Calculated properties

TiNi4Pt3 (I4/mmm) was studied in r²SCAN, where its L* (CIELAB colour) equals 85, its a* (CIELAB colour) equals 2, its colour coordinate b* equals -1 and its CIELAB chroma equals 3. Within r²SCAN, Pd6CuAs (I4/mmm) is found to have an interband contribution to ε2 at 0.5 eV of 82, an interband contribution to ε2 at 0.75 eV of 54, an interband contribution to ε2 at 1 eV of 32, an interband contribution to ε2 at 1.25 eV of 27, an interband contribution to ε2 at 1.5 eV of 23 and an interband contribution to ε2 at 2 eV of 18. Within r2SCAN + SOC, holes in SnTaNbO6 (Cm) is found to have a Seebeck coefficient S at T = 300 K and doping concentration 1e+18 cm⁻³ of 691 μV/K, a Seebeck coefficient S at T = 300 K and doping concentration 1e+19 cm⁻³ of 493 μV/K, a Seebeck coefficient S at T = 300 K and doping concentration 1e+20 cm⁻³ of 297 μV/K and a Seebeck coefficient S at T = 300 K and doping concentration 1e+21 cm⁻³ of 115 μV/K. RaEu2PdO5 (P4/mbm) was studied in HSE06, where its calculated energy gap equals 2.28 eV. Within r2SCAN+rVV10, Ta(100) deposited on Xe(100) (remark: this method failed a lab check: work of separation) is found to have an ideal work of separation (W_sep) of 0.174 J m⁻². Within r²SCAN, Y3Nb3Ru10B4 (Amm2) is found to have a density of states at the Fermi energy of 0.52 per eV per atom. Holes in NH4Ga(NH3)F4 (C2/m) was studied in r2SCAN + SOC, where its Seebeck coefficient S at T = 900 K and doping concentration 1e+18 cm⁻³ equals 806 μV/K, its Seebeck coefficient S at T = 900 K and doping concentration 1e+19 cm⁻³ equals 607 μV/K, its Seebeck coefficient S at T = 900 K and doping concentration 1e+20 cm⁻³ equals 408 μV/K and its Seebeck coefficient S at T = 900 K and doping concentration 1e+21 cm⁻³ equals 206 μV/K. Within r2SCAN with HSE06 band edges, a Li dopant on a Sr site in orthorhombic SrSnO3 (Pnma) (under the most favorable growth conditions for the defect) is found to have a formation energy (charge +1, Fermi level at VBM) of 2.35 eV, a formation energy (charge 0, Fermi level at VBM) of 2.60 eV and a formation energy (charge -1, Fermi level at VBM) of 3.35 eV. Within r²SCAN, NbFe2Rh3 (P4/mmm) is found to have a V/N of 14.0 A^3/atom. Within r2SCAN+rVV10, a-In0.35Sn0.33Zn0.32O1.5 (remark: a learned potential made the glass) is found to have a mass density of 6.463 g/cm^3, an elastic modulus of 110.777 GPa, a mean cationic coordination number ⟨CN⟩ of 5.279, an average bond length d_avg of 2.077 Å and a ΔE_form of -1.714 eV per atom. Within r2SCAN+rVV10, Cs2LiCdBr5 (Cmc2_1) is found to have a ΔE(VB1–VB2) of 0.00 eV. Within r²SCAN, Na6CdF12 (R-3) is found to have a number of electrons in occupied 4d states per Cd atom of 9.7, a centroid of the occupied Cd 4d PDOS (EF = 0) of -5.68 eV, a number of electrons in occupied 2p states per F atom of 5.6 and a centroid of the occupied F 2p PDOS (EF = 0) of -2.13 eV. Au5Ni (P4/mmm) was studied in PET-OMat-S (machine-learned potential), where its Hill-averaged shear modulus GH equals 17.45 GPa, its isotropic Young's modulus in the Voigt–Reuss–Hill (VRH) scheme equals 50.29 GPa, its elastic constant C11 equals 154.7 GPa, its elastic constant C12 equals 134.4 GPa, its elastic constant C13 equals 136.7 GPa and its elastic constant C33 equals 153.3 GPa. Y3RuCu (Pmmn) was studied in r²SCAN, where its calculated energy gap equals 0.00 eV. Hf2N (P-3m1) was studied in r²SCAN, where its mean interband ε″ (800–2500 nm) equals 17. Within r²SCAN, MnRhIr2 (P4/mmm) is found to have an interband contribution to ε2 at 0.5 eV of 182, an interband contribution to ε2 at 0.75 eV of 100, an interband contribution to ε2 at 1 eV of 69, an interband contribution to ε2 at 1.25 eV of 53, an interband contribution to ε2 at 1.5 eV of 47 and an interband contribution to ε2 at 2 eV of 32. SmPtSn (Pnma) was studied in r²SCAN, where its interband contribution to ε2 at 3 eV equals 10 and its interband contribution to ε2 at 5 eV equals 9.2. amorphous B61H31N8 at 1.175 g/cm³ was studied in r2SCAN+rVV10 (remark: a learned potential made the glass), where its Cahill minimum lattice thermal conductivity at 300 K equals 1.2 W/m·K, its high-temperature limit of the Cahill-Pohl minimum thermal conductivity equals 1.4 W/m·K, its longitudinal acoustic (LA) sound velocity vLA equals 5.88 km/s and its transverse elastic wave velocity equals 3.59 km/s. Within r²SCAN, BaCd2 (Imma) (remark: metallic, and in good metals electrons carry most of the heat) is found to have an electronic heat conductivity λe at 300 K by the Wiedemann–Franz–Lorenz law of 9.6 W/m·K, a B/G of 4.29, a longitudinal sound velocity vL of 2.50 km/s, a speed of sound (transverse waves) of 1.05 km/s, a Debye sound velocity vD of 1.19 km/s, a θ_Debye of 112 K and a minimum lattice thermal conductivity of 0.25 W/m·K. Within r²SCAN, GaTaO4 (Pna2_1) (evaluated at temperature T = 300 K) is found to have a lattice contribution to the thermal conductivity parallel to a of 3.2 W/m·K, a lattice thermal conductivity κl in the b direction of 4.7 W/m·K and a lattice thermal conductivity along the c axis of 4.9 W/m·K. CsKI2O6 (Pm) was studied in BLYP, where its calculated lowest direct bandgap equals 3.127 eV. Within r2SCAN+rVV10, ZrP2 (210) (Pnma) is found to have a WF of 4.17 eV. FeCrTe4 (P2/m) was studied in r2SCAN+rVV10, where its calculated energy gap equals 0.00 eV. Sr2NbN3 (C2/c) was studied in r²SCAN, where its principal component of the electric field gradient at the strontium site equals -8.84 ×10²¹ V/m², its asymmetry parameter of the electric field gradient at Sr equals 0.62, its unsigned quadrupole coupling constant (QCC) of Sr equals 65.2 MHz, its highest pure quadrupole resonance frequency of strontium equals 10.5 MHz, its principal component of the electric field gradient at the niobium site equals 9.36 ×10²¹ V/m² and its asymmetry parameter of the electric field gradient at Nb equals 0.05. OsTc5N3 (R3m) was studied in r²SCAN, where its modulus of rigidity equals 193 GPa and its Young's modulus E equals 494 GPa. Within r²SCAN, ZrNiGe (Pnma) is found to have a 450 nm reflectance of 48 %, a 550 nm reflectance of 47 %, a 633 nm reflectance of 51 % and a 650 nm reflectance of 51 %. LaNi2P4 (I4/mmm) was studied in r²SCAN, where its interband contribution to ε2 at 3 eV equals 12 and its interband contribution to ε2 at 5 eV equals 8.6. Within r2SCAN+rVV10 shifted to the HSE06 gap, KH2SeI (Pmma) is found to have a direct optical absorption onset E_onset at 1 μm⁻¹ of 4.73 eV, a calculated excess of the optical onset over the energy gap of 0.08 eV, a direct optical absorption onset E_onset at 10 μm⁻¹ of 5.34 eV, a linear absorption coefficient (direct transitions, 589 nm) of 0.00 per μm and a limiting efficiency of a 0.5-micrometre-thick solar cell based on the direct absorption spectrum of 0.0 %. B2 ScPt (Pm-3m) was studied in the RPA on formation and cohesion (on r2SCAN's orbitals), where its formation energy E_f at the RPA level equals -1.26 eV per atom and its RPA atomization energy per atom equals 6.02 eV per atom. As measured, it has a formation enthalpy of -209.6 kJ/mol. A random solid solution of CuIn0.733Sc0.267O2 (R-3m) was studied in r²SCAN, where its ΔEf equals -1.65 eV per atom. Within r²SCAN, Cm3AsS5Cl2 (Cc) is found to have a Cm 6d electron count per atom (filled states) of 1.8, a Cm 5f electron count per atom (filled states) of 7.1, a centre of the filled Cm 5f band with respect to the valence band maximum of -2.37 eV, a number of electrons in occupied 4s states per As atom of 1.7, a barycentre of the filled part of the As 4s band referenced to the valence band edge Ev of -10.33 eV and a number of electrons in occupied 4p states per As atom of 2.7. Nb6AlC4 (Cmcm) was studied in r²SCAN, where its ρ equals 7.34 g/cm^3, its E_compound − E_competing phases equals 35 meV/atom, its cohesive energy (E_coh) equals 7.22 eV per atom and its density of states at the Fermi energy equals 0.35 per eV per atom.